Computed values

Within r2SCAN+rVV10, Sb2AsSe2 (C2/m) (remark: without LO-TO splitting) is found to have an ω_max(Γ) of 251 cm-1.

Within r2SCAN meta-GGA, La3FeWO6S3 (P6_3/m) is found to have a computed energy band gap of 0.98 eV.

CaC2N2Se2 (C2/c) (+1.2% uniaxial strain along [010]) was studied in HSE06+BSE, where its binding energy Eb of the lowest-energy direct exciton equals 1.021 eV and its real part of the complex refractive index at 589 nm with excitonic effects equals 2.192.

ScHf2Ni2 (P4/mbm) was studied in r2SCAN meta-GGA, where its Sc 3d partial density of states at the Fermi level per eV per Sc atom equals 1.05, its Hf 5d partial density of states at the Fermi level per eV per Hf atom equals 0.92 and its Ni 3d partial density of states at the Fermi level per eV per Ni atom equals 0.38.

PdGeS (Pca2_1) was studied in r2SCAN meta-GGA, where its low-frequency dielectric constant equals 29.2.

Sc3CuAl3Si2 (P-62m) was studied in r2SCAN meta-GGA, where its n(Si 3p) per atom summed over filled states equals 3.2 and its DOS-weighted average of E − EF over occupied Si 3p states equals -3.34 eV.

Within r2SCAN+rVV10, PtTe5 (Cmmm) is found to have a D(EF) with spin-orbit interaction of 0.27 per eV per atom.

Within r2SCAN meta-GGA, Mg8AgZn2 (Immm) is found to have a width of the energy range where the principal components of Re ε differ in sign of 0.00 eV and a mean interband ε″ (800–2500 nm) of 47.

Within r2SCAN meta-GGA, diffusion of the Ge_Si-V_Si complex in diamond-cubic elemental silicon (neutral charge state) (remark: this method missed its lab check) is found to have a ΔEm for three-dimensional migration of 0.56 eV.

K2CaCl4 (C2/m) (+1% biaxial strain in the (010) plane) was studied in HSE06+BSE, where its binding energy Eb of the lowest-energy direct exciton equals 1.073 eV, its lowest bright exciton energy equals 5.381 eV and its real part of the complex refractive index at 589 nm with excitonic effects equals 1.750.

Within r2SCAN+U+rVV10, FeSb(PO4)2 (P2_1/m) is found to have a hole eff. mass (b direction) of 0.86 m₀ and a hole effective mass along the a axis of 2.4 m₀.

Within r2SCAN meta-GGA, Te2SO4F6 (P2_12_12_1) is found to have a stiffness matrix element C44 of 8.8 GPa, a stiffness matrix element C55 of 7.1 GPa and a stiffness matrix element C66 of 6.6 GPa.

Within GGA-PBEsol, Pd substituting for Ti in corundum-type Ti2O3 (R-3c) (1 in 16) is found to have a density of electronic states g(E) within roughly 0.4 eV on either side of the Fermi level of 0.515 states/eV per atom.

Within r2SCAN+D4, C13H10N4O5 (C2) is found to have a heat of formation of -0.18 eV per atom.

Within r2SCAN meta-GGA, YRhAl (Pnma) is found to have a N(EF) of 0.55 per eV per atom.

CsCl-type TlBr (Pm-3m) (on the r2SCAN+rVV10 structure) was studied in r2SCAN with spin-orbit coupling, by independent particles and with the shift to HSE06's gap, at 589 nm, where its refr. index equals 2.69 and its optical birefringence equals 0.000. Measurements on it find a refractive index of 2.35 (at 750 nm).

NaVSi2O6 (C2/c) was studied in r2SCAN+U, where its electron effective mass equals 32.00 m₀.

gallium orthoniobate (GaNbO4) (P2/c) (at 600 K) was studied in r2SCAN meta-GGA, where its frequency below which phonons contribute 50% of κL equals 89 cm-1 and its frequency below which phonons contribute 90% of κL equals 328 cm-1.

Pt4Cu3Si (I4/mmm) was studied in r2SCAN meta-GGA, where its heat of formation equals -0.36 eV per atom.

Within r2SCAN+rVV10 with HSE06 band edges, tetragonal BaTiO3(110) grown on MnF2(110), fit 2 is found to have a valence band offset of the film with respect to the substrate of -0.0838 eV and a conduction band offset of the film with respect to the substrate of -1.62 eV.

Within r2SCAN meta-GGA, V2CuSn (P4/mmm) is found to have a Bader partial charge averaged over V sites of 0.64 e, a Bader partial charge averaged over Cu sites of -0.69 e and a Bader partial charge averaged over Sn sites of -0.59 e.

Within r2SCAN+rVV10, BaAl4Se7 (Pc) is found to have an average Bader volume per Ba atom of 30.5 Å³, an average Bader volume per Al atom of 6.1 Å³ and an average Bader volume per Se atom of 37.0 Å³.

Within r2SCAN+rVV10 shifted to the HSE06 gap, Tl3IBr2 (P-3m1) is found to have a refractive index in the long-wavelength limit of 2.28, an optical permittivity ε_opt of 5.20, an index of refraction n for 589 nm light of 2.44, a static electronic birefringence of 0.004, an optical anisotropy Δn (589 nm) of 0.004 and a direct optical absorption onset E_onset at 1 μm⁻¹ of 2.70 eV.

Within r2SCAN+rVV10 with HSE06 band edges, Se on Sb's site in Ca2AuSb (Fm-3m) (in the growth that favours it most) is found to have a defect formation energy at mid-gap of 1.37 eV.

Within r2SCAN meta-GGA, KAu(SO4)2 (P-1) is found to have an effective mass of holes at 15° to the a-axis of 1.6 m₀, a hole effective mass at 31° from [1−11] of 6.1 m₀ and a hole effective mass at 3° from [1−1−1] of 11 m₀.

TiPt2S6 (R-3) was studied in rev-vdW-DF2, where its mh* (harmonic average over directions) equals 0.902 m₀.

Within r2SCAN meta-GGA, La3EuO4Cl4 (Pmm2) is found to have a hole effective mass along the a axis of 3.3 m₀, a hole eff. mass (b direction) of 6.1 m₀ and a hole effective mass along c of 10 m₀.

Within r2SCAN+rVV10, Ir(111) on Sn-ended SrSnO3(010) (orthorhombic perovskite structure) is found to have an equilibrium interface separation deq of 2.09 Å.

Within r2SCAN meta-GGA, BaNiPdSn2 (I-4m2) is found to have an ωp of 4.40 eV, an rms Fermi velocity ⟨v_F²⟩^(1/2) of 5.10 ×10⁵ m/s, a ρλ of 14.0 ×10⁻¹⁶ Ω m², a lowest plasma frequency ωp of 3.98 eV, a maximum plasma frequency of 4.60 eV and a resistivity scaling figure of merit ρλ for the best axis of 11.9 ×10⁻¹⁶ Ω m².

Within r2SCAN meta-GGA, NiCu (R-3m) is found to have a resistivity–mean free path product along the worst axis of 13.7 ×10⁻¹⁶ Ω m².

Within r2SCAN with spin–orbit coupling, electrons in La3ZnAlS7 (P63) is found to have an absolute Seebeck coefficient S(T = 600 K) at doping level N = 1e+18 cm⁻³ of -656 uV/K, an absolute Seebeck coefficient S(T = 600 K) at doping level N = 1e+19 cm⁻³ of -458 uV/K, an absolute Seebeck coefficient S(T = 600 K) at doping level N = 1e+20 cm⁻³ of -261 uV/K and an absolute Seebeck coefficient S(T = 600 K) at doping level N = 1e+21 cm⁻³ of -84 uV/K.

The (001) face of K2IrO4 (C2/m) (17.4 Å film) was studied in r2SCAN meta-GGA, where its mean nearest-neighbor separation equals 2.117 Å, its separation of the film's two opposite outermost atomic planes equals 15.16 Å and its minimum nearest-neighbour distance equals 1.813 Å.